When the (1 0 0) face of Al2 Ge2 O7 (P2₁/c) (outermost layer O, subsurface Al, from the bulk band edges) is calculated with HSE06, the surface ionization potential (IP) is 9.9 eV.

When TiSe₂ (titanium diselenide) (P6₃mc) (-1.6% isotropic strain within the (0001) plane) is calculated with HSE06+D3(BJ), the volume per atom is 20 Å³ per atom. Experimentally, unstrained TiSe2 (P-3m1) has a volume of 21.80 Å³/atom (diffraction).